diamond cubic Si (Fd-3m) was studied in PET-OMAD-S (machine-learned potential), where its Voigt–Reuss–Hill shear modulus equals 50.73 GPa, its Hill Young's modulus E<sub>H</sub> equals 127.6 GPa, its C<sub>11</sub> equals 137.4 GPa, its C<sub>12</sub> equals 63.01 GPa, its C<sub>44</sub> equals 62.43 GPa and its Hill-averaged Poisson ratio equals 0.258. When it is measured, the shear modulus is 66.2 GPa, the Young's modulus is 160 GPa (298 K), the C11 is 165.64 GPa (diamond, single crystal), the C12 is 64.4 GPa (single crystal), the C44 is 79.6 GPa (single crystal, 298 K, adiabatic) and the Poisson's ratio is 0.27 (single crystal, in (100) plane).

Within PET-OMat-S (machine-learned potential), hexagonal NiTe is found to have a Voigt–Reuss–Hill shear modulus of 33.50 GPa, a Hill Young's modulus E<sub>H</sub> of 89.72 GPa, a C<sub>11</sub> of 144.8 GPa, a C<sub>12</sub> of 78.96 GPa, a C<sub>13</sub> of 64.70 GPa and a C<sub>33</sub> of 132.7 GPa.

Within PBEsol, GaAlN2 (P4/mmm) (-1.5% uniaxial strain along [110]) is found to have a Voigt–Reuss–Hill shear modulus of 187.0 GPa, a Hill Young's modulus E<sub>H</sub> of 450.6 GPa, a strain energy of 2.041 meV per atom, a uniaxial normal stress (compression negative) of -4.636 GPa and a Hill-averaged Poisson ratio of 0.205.

Within PBE, Na<sub>4</sub>HI<sub>3</sub> (Pm-3m) is found to have a Voigt–Reuss–Hill shear modulus of 8.82 GPa, a Hill Young's modulus E<sub>H</sub> of 22.20 GPa, a frequency of the highest optical mode at Γ in the computed cell of 250.7 cm-1, a Hill-averaged Poisson ratio of 0.259, a polycrystalline longitudinal sound velocity of 2.970 km/s and a transverse sound velocity v<sub>t</sub> of the polycrystalline aggregate of 1.694 km/s.

BeHg<sub>3</sub>Te<sub>4</sub> (P-43m) was studied in PBEsol, where its Voigt–Reuss–Hill shear modulus equals 17.57 GPa, its Hill Young's modulus E<sub>H</sub> equals 46.76 GPa, its frequency of the highest optical mode at Γ in the computed cell equals 404.5 cm-1, its enthalpy of mixing ΔH<sub>mix</sub> from the F-43m end members HgTe and BeTe equals 31.88 meV per atom, its Hill-averaged Poisson ratio equals 0.331 and its polycrystalline longitudinal sound velocity equals 3.041 km/s.

KTaO<sub>3</sub> (Pm-3m) (at p = 4 GPa) was studied in PBEsol, where its Voigt–Reuss–Hill shear modulus equals 134.2 GPa, its Hill Young's modulus E<sub>H</sub> equals 335.0 GPa, its C<sub>11</sub> equals 493.4 GPa, its C<sub>12</sub> equals 85.84 GPa and its C<sub>44</sub> equals 100.9 GPa. In experiments on KTaO3 (Pm-3m) at ambient pressure, the shear modulus is 124 GPa, the Young's modulus is 316 GPa, the C11 is 393.6 GPa and the C44 is 109 GPa (at room temperature). In experiments on KTaO3 (cubic, Pm-3m) at ambient pressure, the C12 is 103 GPa (single crystal, 298 K).

Within PBEsol, marcasite FeS<sub>2</sub> is found to have a Voigt–Reuss–Hill shear modulus of 140.1 GPa, a Hill Young's modulus E<sub>H</sub> of 331.4 GPa, a Hill-averaged Poisson ratio of 0.182, a polycrystalline longitudinal sound velocity of 8.394 km/s and a transverse sound velocity v<sub>t</sub> of the polycrystalline aggregate of 5.231 km/s. In experiments on FeS2 (pyrite, Pa-3), the shear modulus is 125.7 GPa (298 K, Voigt-Reuss-Hill average), the Young's modulus is 286.8 GPa (298 K, average value), the Poisson's ratio is 0.15, the longitudinal speed of sound is 8 km/s (average P-wave velocity of mineral) and the transverse speed of sound is 5.18 km/s.

Al<sub>2</sub>GaP<sub>2</sub>As (I-4m2) was studied in GFN1-xTB (tight binding), where its Voigt–Reuss–Hill shear modulus equals 35.08 GPa, its Hill Young's modulus E<sub>H</sub> equals 89.85 GPa, its C<sub>11</sub> equals 122.9 GPa, its C<sub>12</sub> equals 29.57 GPa, its C<sub>13</sub> equals 52.69 GPa and its C<sub>33</sub> equals 98.28 GPa.

Within PET-OMAD-S (machine-learned potential), akimotoite (MgSiO<sub>3</sub>) (at p = 6 GPa) is found to have a Voigt–Reuss–Hill shear modulus of 134.6 GPa, a Hill Young's modulus E<sub>H</sub> of 336.6 GPa, a C<sub>11</sub> of 463.0 GPa, a C<sub>12</sub> of 161.8 GPa, a C<sub>13</sub> of 102.5 GPa and a C<sub>33</sub> of 381.9 GPa. Measurements on MgSiO3 (R-3) at ambient pressure find a C11 of 457 GPa (single crystal, Brillouin spectroscopy at room conditions). Measurements on MgSiO3 (akimotoite, R-3) at ambient pressure find a shear modulus of 132 GPa. Measurements on MgSiO3 (ilmenite structure, R-3) at ambient pressure find a C12 of 168 GPa (298 K) and a C33 of 382 GPa (298 K). Measurements on MgSiO3 (ilmenite, R-3) at ambient pressure find a C13 of 70 GPa (single crystal). Measurements on MgSiO3 (phase not stated) at ambient pressure find a Young's modulus of 90 GPa (ceramic).

PdNiSi<sub>2</sub> (Pm) was studied in MACE-MPA-0 (machine-learned potential), where its Voigt–Reuss–Hill shear modulus equals 65.03 GPa, its Hill Young's modulus E<sub>H</sub> equals 170.8 GPa, its Hill-averaged Poisson ratio equals 0.314, its polycrystalline longitudinal sound velocity equals 5.916 km/s, its transverse sound velocity v<sub>t</sub> of the polycrystalline aggregate equals 3.083 km/s and its Debye temperature (elastic) equals 432.1 K.

Within Stillinger-Weber (force field), trigonal Cd3SSeTe (P3m1, #156) is found to have a Voigt–Reuss–Hill shear modulus of 27.52 GPa, a Hill Young's modulus E<sub>H</sub> of 69.78 GPa, a C<sub>11</sub> of 86.02 GPa, a C<sub>12</sub> of 31.09 GPa, a C<sub>13</sub> of 30.03 GPa and a C<sub>33</sub> of 96.78 GPa.

Ge5C3 (P-43m) was studied in PET-OMAD-S (machine-learned potential), where its Voigt–Reuss–Hill shear modulus equals 87.83 GPa, its Hill Young's modulus E<sub>H</sub> equals 215.7 GPa, its frequency of the highest optical mode at Γ in the computed cell equals 626.3 cm-1, its enthalpy of mixing ΔH<sub>mix</sub> with respect to pure Fd-3m germanium and Fd-3m carbon equals 565.0 meV per atom, its Hill-averaged Poisson ratio equals 0.228 and its Vickers hardness predicted by an empirical model equals 13.26 GPa.

Within PBEsol, MgZnTe2 (P-4m2) is found to have a Voigt–Reuss–Hill shear modulus of 16.10 GPa, a Hill Young's modulus E<sub>H</sub> of 42.96 GPa, a C<sub>11</sub> of 70.10 GPa, a C<sub>12</sub> of 22.32 GPa and a C<sub>13</sub> of 36.10 GPa.

WMo3 (P4/mmm) was studied in PET-OMAD-S (machine-learned potential), where its Voigt–Reuss–Hill shear modulus equals 100.1 GPa, its Hill Young's modulus E<sub>H</sub> equals 267.2 GPa, its C<sub>11</sub> equals 433.0 GPa, its C<sub>12</sub> equals 187.3 GPa, its C<sub>13</sub> equals 186.4 GPa and its C<sub>33</sub> equals 434.3 GPa.

zinc-blende AlP was studied in PBEsol, where its Voigt–Reuss–Hill shear modulus equals 45.72 GPa, its Hill Young's modulus E<sub>H</sub> equals 116.7 GPa, its C<sub>11</sub> equals 127.8 GPa, its C<sub>12</sub> equals 66.37 GPa, its C<sub>44</sub> equals 59.67 GPa and its frequency of the highest optical mode at Γ in the computed cell equals 433.7 cm-1.

Within PET-OMAD-S (machine-learned potential), ZnHgSe2 (P-4m2) is found to have a Voigt–Reuss–Hill shear modulus of 20.67 GPa, a Hill Young's modulus E<sub>H</sub> of 55.20 GPa, a frequency of the highest optical mode at Γ in the computed cell of 203.8 cm-1, an enthalpy of mixing ΔH<sub>mix</sub> from the F-43m end members ZnSe and HgSe of 13.94 meV per atom, a Hill-averaged Poisson ratio of 0.335 and a polycrystalline longitudinal sound velocity of 3.467 km/s.

Within PET-OMAD-S (machine-learned potential), K<sub>4</sub>ZnAs<sub>2</sub> (R-3m) is found to have a Voigt–Reuss–Hill shear modulus of 6.31 GPa, a Hill Young's modulus E<sub>H</sub> of 16.67 GPa, a C<sub>11</sub> of 27.39 GPa, a C<sub>12</sub> of 9.34 GPa, a C<sub>13</sub> of 7.18 GPa and a C<sub>33</sub> of 37.51 GPa.

B1 LiCl (at p = 7.5 GPa) was studied in PBE, where its Voigt–Reuss–Hill shear modulus equals 35.40 GPa, its Hill Young's modulus E<sub>H</sub> equals 89.11 GPa, its C<sub>11</sub> equals 114.2 GPa, its C<sub>12</sub> equals 35.12 GPa and its C<sub>44</sub> equals 32.88 GPa. When LiCl (B1, Fm-3m) at ambient pressure is measured, the C11 is 49.27 GPa (single crystal, 298 K, adiabatic). When LiCl (Fm-3m) at ambient pressure is measured, the C12 is 22.8 GPa (single crystal, 300 K) and the C44 is 24.6 GPa (single crystal, 300 K). When LiCl (NaCl structure, Fm-3m) at ambient pressure is measured, the Young's modulus is 47.97 GPa (polycrystal, 298 K, Voigt-Reuss-Hill average of single-crystal constants, from single-crystal elastic constants). When LiCl (rock salt, Fm-3m) at ambient pressure is measured, the shear modulus is 20.04 GPa (300 K, Hill average of single-crystal constants, ultrasonic pulse).

YRu<sub>2</sub>Si<sub>2</sub> (I4/mmm) was studied in PET-OMAD-S (machine-learned potential), where its Voigt–Reuss–Hill shear modulus equals 72.31 GPa, its Hill Young's modulus E<sub>H</sub> equals 186.5 GPa, its C<sub>11</sub> equals 258.6 GPa, its C<sub>12</sub> equals 96.48 GPa, its C<sub>13</sub> equals 107.2 GPa and its C<sub>33</sub> equals 198.2 GPa.

TaWC (P3m1) was studied in PET-OMat-S (machine-learned potential), where its Voigt–Reuss–Hill shear modulus equals 126.3 GPa, its Hill Young's modulus E<sub>H</sub> equals 327.7 GPa, its C<sub>11</sub> equals 446.5 GPa, its C<sub>12</sub> equals 149.3 GPa, its C<sub>13</sub> equals 193.3 GPa and its C<sub>33</sub> equals 462.8 GPa.

Within PBEsol, MgZnSSe (P3m1) is found to have a Voigt–Reuss–Hill shear modulus of 21.12 GPa, a Hill Young's modulus E<sub>H</sub> of 56.69 GPa, a C<sub>11</sub> of 88.40 GPa, a C<sub>12</sub> of 46.06 GPa and a C<sub>13</sub> of 40.26 GPa.

ordered BaSe<sub>0.25</sub>S<sub>0.75</sub> (Pm-3m) was studied in PET-OMAD-S (machine-learned potential), where its Voigt–Reuss–Hill shear modulus equals 23.41 GPa, its Hill Young's modulus E<sub>H</sub> equals 59.58 GPa, its frequency of the highest optical mode at Γ in the computed cell equals 155.8 cm-1, its enthalpy of mixing ΔH<sub>mix</sub> from the Fm-3m end members BaS and BaSe equals 8.893 meV per atom, its Hill-averaged Poisson ratio equals 0.273 and its polycrystalline longitudinal sound velocity equals 4.040 km/s.

ordered Mg<sub>0.5</sub>Cd<sub>0.5</sub>O (P4/mmm) was studied in PET-OMAD-S (machine-learned potential), where its Voigt–Reuss–Hill shear modulus equals 70.12 GPa, its Hill Young's modulus E<sub>H</sub> equals 181.9 GPa, its frequency of the highest optical mode at Γ in the computed cell equals 503.9 cm-1, its enthalpy of mixing ΔH<sub>mix</sub> from the Fm-3m end members CdO and MgO equals 129.0 meV per atom, its Hill-averaged Poisson ratio equals 0.297 and its polycrystalline longitudinal sound velocity equals 6.327 km/s.

rutile GeO<sub>2</sub> (P4<sub>2</sub>/mnm) (biaxially strained by -3.6% in the (001) plane) was studied in PBEsol, where its Voigt–Reuss–Hill shear modulus equals 141.7 GPa, its Hill Young's modulus E<sub>H</sub> equals 366.8 GPa, its C<sub>11</sub> equals 379.8 GPa, its C<sub>12</sub> equals 274.2 GPa and its C<sub>13</sub> equals 213.2 GPa. As measured, unstrained GeO2 (P42/mnm) has a C12 of 188.2 GPa (single crystal, ultrasonics) and a C13 of 187.4 GPa (single crystal, ultrasonics). As measured, unstrained GeO2 (rutile structure, P42/mnm) has a shear modulus of 150.8 GPa (298 K, isotropic average) and a C11 of 337.2 GPa (298 K). As measured, unstrained GeO2 (tetragonal, P42/mnm) has a Young's modulus of 378 GPa.